Heat capacity at 300 K: calculated and measured

merwinite (Ca3MgSi2O8): measured: 252.3 J/(mol K) (heat capacity, merwinite, presumably 298 K); 252.36 J/(mol K) (heat capacity, merwinite, 298 K); 60.291 cal/(mol K) (heat capacity, merwinite, 298 K); 60.3 cal/(mol K) (heat capacity, 298 K) | calculated: a learned potential, quasi-harmonic to first order, at constant pressure, on a structure that the potential relaxed and DFT didn't 250.6 J/(K mol Ca3MgSi2O8); r2SCAN, quasi-harmonic to first order, at constant pressure, with the electrons' part, if any 254.8 J/(K mol Ca3MgSi2O8)
gray As (R-3m): measured: 24.64 J/(mol K) (heat capacity, α (grey), 298.15 K); 24.6 J/(mol K) (heat capacity, α, 298 K) | calculated: DFT (PBEsol) 24.01 J/(K mol As); PET-OMAD-S (machine-learned potential) 24.55 J/(K mol As)
Be2C (Fm-3m): measured: 43.3 J/(mol K) (heat capacity, 298 K); 41.97 J/(mol K) (heat capacity, ceramic, 302 to 372 K, 2-12 wt% impurities or additions, over 90% dense) | calculated: a learned potential, quasi-harmonic to first order, at constant pressure, on a structure that the potential relaxed and DFT didn't 38.7 J/(K mol Be2C)
Na2O (Fm-3m): measured: 68.2 J/(mol K) (heat capacity, C1 type, 298 K) | calculated: PET-OMAD-S (machine-learned potential) 69.42 J/(K mol Na2O); DFT-LDA 67.8 J/(K mol Na2O); DFT (PBEsol) 69.21 J/(K mol Na2O); DFT (PBE) 69.81 J/(K mol Na2O); r2SCAN+U, quasi-harmonic to first order, at constant pressure, with the electrons' part, if any 68.7 J/(K mol Na2O)
chalcopyrite AgGaS2 (I-42d): measured: 97.6 J/(mol K) (heat capacity, 292 K) | calculated: PET-OMAD-S (machine-learned potential) 91.4 J/(K mol AgGaS2); DFT (PBEsol) 91.16 J/(K mol AgGaS2); DFT (r2SCAN) 91.6 J/(K mol AgGaS2)
C40 CrSi2: measured: 58.8 J/(mol K) (heat capacity, 298 K); 63.75 J/(mol K) (heat capacity, 300 K); 63.58 J/(mol K) (heat capacity, 298.15 K); 60.37 J/(mol K) (heat capacity, 300 K, bulk sample) | calculated: PET-OMAD-S (machine-learned potential) 61.95 J/(K mol CrSi2); DFT (PBEsol) 61.38 J/(K mol CrSi2)
scheelite-type BaMoO4: measured: 114.7 J/(mol K) (heat capacity, 298 K); 118.4 J/(mol K) (heat capacity, 298.15 K, low-temperature calorimetry) | calculated: DFT (r2SCAN) 117.4 J/(K mol BaMoO4); first-order quasi-harmonic phonons in HSE06 (with r2SCAN's k-mesh correction) 117 J/(K mol BaMoO4); DFT (PBEsol) 118.2 J/(K mol BaMoO4); r2SCAN+U, quasi-harmonic to first order, at constant pressure, with the electrons' part, if any 117.6 J/(K mol BaMoO4); PBEsol, quasi-harmonic to first order, at constant pressure, with the electrons' part, if any 118.2 J/(K mol BaMoO4); PET-OMAD-S (machine-learned potential) 119.2 J/(K mol BaMoO4)
alpha-Fe: measured: 25.7 J/(mol K) (heat capacity, 300 K); 25.1 J/(mol K) (heat capacity, α, 298.2 K) | calculated: r2SCAN, quasi-harmonic to first order, at constant pressure, with the electrons' part, if any 23.8 J/(K mol Fe); DFT (r2SCAN) 23.8 J/(K mol Fe)
α-MnSO4: measured: 100.5 J/(mol K) (heat capacity, 298.15 K, evaluated compilation); 100.2 J/(mol K) (heat capacity, 298 K); 100.4 J/(mol K) (heat capacity, 298 K); 100 J/(mol K) (heat capacity, orthorhombic, 298 K) | calculated: r2SCAN+U, quasi-harmonic to first order, at constant pressure 100.2 J/(K mol MnSO4)
In (I4/mmm): measured: 27.3 J/(mol K) (heat capacity, 273 to 383 K, mean over the temperature range); 26.9 J/(mol K) (heat capacity, 300 K) | calculated: DFT (PBEsol) 26.72 J/(K mol In)
rutile-type NiF2: measured: 64.2 J/(mol K) (heat capacity, rutile, 300 K); 64.03 J/(mol K) (heat capacity, 298.15 K) | calculated: r2SCAN+U, quasi-harmonic to first order, at constant pressure, with the electrons' part, if any 63 J/(K mol NiF2)
ε-FeSi (P213): measured: 11.4 cal/(mol K) (heat capacity, 298 K); 49.8 J/(mol K) (heat capacity, 298 K); 47.8 J/(mol K) (heat capacity, 298.16 K); 49.2 J/(mol K) (heat capacity, 298 K) | calculated: DFT (PBEsol) 41.48 J/(K mol FeSi); DFT (r2SCAN) 40.92 J/(K mol FeSi); r2SCAN, quasi-harmonic to first order, at constant pressure, with the electrons' part, if any 43.6 J/(K mol FeSi); PET-OMAD-S (machine-learned potential) 42.4 J/(K mol FeSi); PBEsol, quasi-harmonic to first order, at constant pressure, with the electrons' part, if any 43 J/(K mol FeSi)